DFT results

At the DFT (r2SCAN) level, tetragonal YSi2 shows an average linear coefficient of thermal expansion (CTE) at 100 K of 10.3 ×10⁻⁶ K⁻¹, an average linear coefficient of thermal expansion (CTE) at 200 K of 14.6 ×10⁻⁶ K⁻¹ and an average linear coefficient of thermal expansion (CTE) at 400 K of 16.7 ×10⁻⁶ K⁻¹.
At the r2SCAN+rVV10 level, SnMgNaCl6 [P-31c] shows a net magnetic moment μ of 0.11 μ_B/atom.
According to r2SCAN+rVV10 and r2SCAN, KAsSe2 [Cc] has a second-order elastic constant C46 of 0.8 GPa.
According to DFT (r2SCAN), ScLa3S6 [P3m1] has an E_form of -2.32 eV per atom.
At the r2SCAN+rVV10 level, AuIrBa2N [P4/mmm] shows an ε″ (interband, 0.5 eV) of 2.9, an ε″ (interband, 0.75 eV) of 4.3, an ε″ (interband, 1 eV) of 14, an ε″ (interband, 1.25 eV) of 12, an ε″ (interband, 1.5 eV) of 12 and an ε″ (interband, 2 eV) of 7.7.
According to DFT (r2SCAN), the (11-23) surface of Fe7Al [R-3m] has a WF of 4.18 eV.
According to DFT (r2SCAN), CdHg2TeSSe [P21] has a density of 6.955 g/cc, a mean nearest-neighbour (NN) spacing of 2.621 angstrom, a unit-cell edge length a of 7.583 angstrom, a b of 7.191 angstrom, a unit cell dimension c of 7.600 angstrom and a conventional-cell β of 119.9 °.
At the DFT (r2SCAN) level, Au8Cu2Pd3 [P2/m] shows a Drude plasma energy ħΩ_p of 5.19 eV, an rms electron group velocity at E_F of 7.36 ×10⁵ m/s, a figure of merit ρ_0λ of 14.2 ×10⁻¹⁶ Ω m², a plasma frequency along the direction where it is lowest of 4.82 eV, a maximum plasma frequency of 5.57 eV and a product of bulk resistivity and mean free path (ρ_0λ) along the optimal axis of 12.9 ×10⁻¹⁶ Ω m².
According to r2SCAN with HSE06 band edges, Si on P's site in BaP10 [Cmc21] (site 4a at 0 0.41 0.22, in the growth that favours it most) (remark: further charges may be stable) has a charge-state +1 formation energy (E_F at the VB maximum) of 0.59 eV, a charge-state 0 formation energy (E_F at the VB maximum) of 1.29 eV and a charge-state -1 formation energy (E_F at the VB maximum) of 2.23 eV.
At the PET-MAD-S 1.6+D3(BJ) (machine-learned potential) level, RbSiH2 [C2] (+2% biaxial strain in the (100) plane) shows an average volume per atom of 25.0 A^3/atom.
According to r2SCAN+U, NiTeO4 [P21/c] has a bulk modulus B of 164 GPa.
At the DFT (r2SCAN) level, Zr2RuCu [P4/mmm] shows a shear modulus G of 51.3 GPa, a Young's modulus of elasticity of 139 GPa, a Poisson ratio (ν) of 0.35, a density of 8.32 g/cc, a bulk modulus of elasticity of 157 GPa and a universal elastic anisotropy (A_U) of 0.86.
At the r2SCAN+rVV10 level, SrH4P2O6 [P-1] shows a ΔE_hull of 5 meV per atom, a cohesive energy of 4.67 eV per atom and a density of 2.83 g/cc.
According to PBE0, the O–vacancy complex (O_{N}–Va_{N}) in beta-Si3N4 [P63/m] (remark: O_N–v_N(+4) may not be converged; at or just beyond a band edge in HSE06) has a (+4/+2) transition level above the valence band of 0.30 eV and a (+4/+2) transition level below the conduction band of 6.23 eV.
At the DFT (r2SCAN) level, AlIrMn2 [F-43m] shows a Mn–Al nearest-neighbor distance of 2.62 angstrom, a Mn–Ir nearest-neighbor distance of 2.62 angstrom and a minimum Mn–Mn interatomic distance of 2.62 angstrom.
At the HSE06 + spin-orbit coupling level, AlAs0.875P0.125/In0.625Al0.375As0.375P0.625 on GaAs(001) shows an electron barrier from the first layer into the second layer of 0.106 eV, a hole barrier from the first layer into the second layer of -0.242 eV, a calculated E_g(first layer) of 1.974 eV and a calculated E_g(second layer) of 1.838 eV.
According to hybrid DFT (HSE06), Lu6CdSnO12 [Pcca] has an average volume per atom of 13.8 A^3/atom.
At the DFT (r2SCAN) level, MoWZr [Imma] shows a second-order elastic constant C44 of 84.3 GPa, a second-order elastic constant C55 of 82.9 GPa and a second-order elastic constant C66 of 66.5 GPa.
At the r2SCAN+rVV10 level, Sn2Cs2ICl5 [Amm2] shows an E_form of -1.58 eV per atom.
In the lab, ZnSe (zinc blende, F-43m) shows a highest zone-centre phonon of 205 cm⁻¹ (powder, 300 K, Raman scattering). At the DFT (PBEsol) level, ZnSe [P42/mnm] (remark: without LO-TO splitting) shows a highest-frequency Γ mode without LO–TO splitting of 233 cm^-1.
According to DFT (r2SCAN), AlCaAs [Cmcm] has an orbital-resolved DOS at E_F for Ca 3d (eV⁻¹ per Ca atom) of 0.041, an orbital-resolved DOS at E_F for Al 3p (eV⁻¹ per Al atom) of 0.059, an orbital-resolved DOS at E_F for As 4s (eV⁻¹ per As atom) of 0.004 and an orbital-resolved DOS at E_F for As 4p (eV⁻¹ per As atom) of 0.020.
According to r2SCAN+rVV10, α-As2Te3 [C2/m] has an As–Te nearest-neighbor distance of 2.64 angstrom.
At the DFT (r2SCAN) level, NaCrAsO [Pmma] shows a V_zz at the Na nucleus of 1.56 ×10²¹ V/m², an EFG asymmetry parameter η at the Na site of 0.07, a magnitude of the Na quadrupole coupling constant of 3.91 MHz, a highest ν_NQR(Na) of 1.96 MHz, a V_zz at the Cr nucleus of -8.23 ×10²¹ V/m² and an EFG asymmetry parameter η at the Cr site of 0.36.
At the HSE06 + spin-orbit coupling level, Zn0.5625Cd0.4375Se/Zn0.0625Cd0.5625Mg0.375Se, pseudomorphic on Zn0.625Cd0.375Se(001) shows an electron barrier from the first layer into the second layer of 0.0613 eV, a hole barrier from the first layer into the second layer of 0.228 eV, a calculated E_g(first layer) of 1.80 eV and a calculated E_g(second layer) of 2.09 eV.